DFT results

DFT (r2SCAN) predicts that AcPt3 in P63/mmc, #194 has a total magnetic moment per atom of 0.00 μB per atom. r2SCAN+rVV10 gives ZnO(10-10) deposited on SiC(111)B (F-43m) an ideal work of separation (W_sep) of 3.58 J m⁻², a shortest interfacial contact distance of 1.66 angstrom and an interface dipole potential of -0.921 eV. r2SCAN+rVV10 gives PaSnS4 in C2/m, #12 a minimum protactinium–sulfur bond distance d_min of 2.63 angstrom and a minimum tin–sulfur bond distance d_min of 2.70 angstrom. DFT (r2SCAN) gives vysotskite (PdS) (temperature: 300 K) a frequency below which phonons contribute 50% of κL of 56 cm-1 and a frequency below which phonons contribute 90% of κL of 108 cm-1. Boltzmann equation in PET-MAD, on a structure that the potential relaxed and DFT didn't gives Lu2Si2O7 in C2/m (temperature: 300) a mean LTC at 300 K (phonon Boltzmann equation, machine-learned force field) of 8.13 W/m-K, a lattice thermal conductivity along the most conductive direction at 300 K from the Boltzmann transport equation with a machine-learned potential of 10.14 W/m-K, a smallest principal value of the MLIP-based BTE lattice thermal conductivity tensor at 300 K of 6.21 W/m-K, a κL anisotropy (max/min) at 300 K from the phonon BTE with an ML potential of 1.63, a mean phonon thermal conductivity κph at 300 K for isotopically pure material (Boltzmann transport, machine-learned force field) of 8.14 W/m-K and a MLIP-BTE average phonon linewidth normalized by frequency at 300 K of 1.83 %. As measured, it has a thermal conductivity of 4.4 W/(m K) (295 K). DFT (r2SCAN) predicts that Ti11Ni4 in P42/mnm, #136 has a density of states at the Fermi energy of 0.86 per eV per atom. DFT (r2SCAN) predicts that Cu6OF11 in P1, #1 has a hull distance of 40 meV per atom, a crystal binding energy relative to isolated atoms of 3.68 eV per atom and a crystal density of 5.02 g cm⁻³. r2SCAN+rVV10 shifted to the HSE06 gap gives elpasolite Cs2NaYbCl6 a n∞ of 1.62, a high-frequency relative permittivity of 2.64, an index of refraction at 589 nm of 1.64, an Abbe no. of 42, an energy at which direct absorption first reaches 1 per micrometre of 3.73 eV and a calculated absorption onset relative to the band gap of 0.03 eV. r2SCAN+rVV10 gives Ba2Sr2P2O in I4/mmm, #139 (temperature: 300 K) a κph ∥ a of 2.0 W/m-K, a LTC along the b-axis of 2.0 W/m-K and a lattice thermal conductivity along the c axis of 1.8 W/m-K. GW (G0W0 from r2SCAN) gives γ-MnO(OH) in P21/c a calculated band-gap energy of 2.72 eV. r2SCAN+rVV10 predicts that Pd(001)/MoSi2(110) (molybdenum disilicide type) (remark: this method failed its lab check) has a separation work of 4.37 J m⁻², a work of adhesion (capped at twice the metal surface energy) of 4.20 J m⁻² and a Young's contact angle of 0 °. r2SCAN+U shifted to the HSE06 gap predicts that Na6NiO4 in Cc, #9 has a n∞ of 1.73, a high-frequency relative permittivity of 2.99, an index of refraction at 589 nm of 1.82, a Δn (long-wavelength limit) of 0.067, a birefringence (λ = 589 nm) of 0.128 and an energy at which direct absorption first reaches 1 per micrometre of 2.47 eV.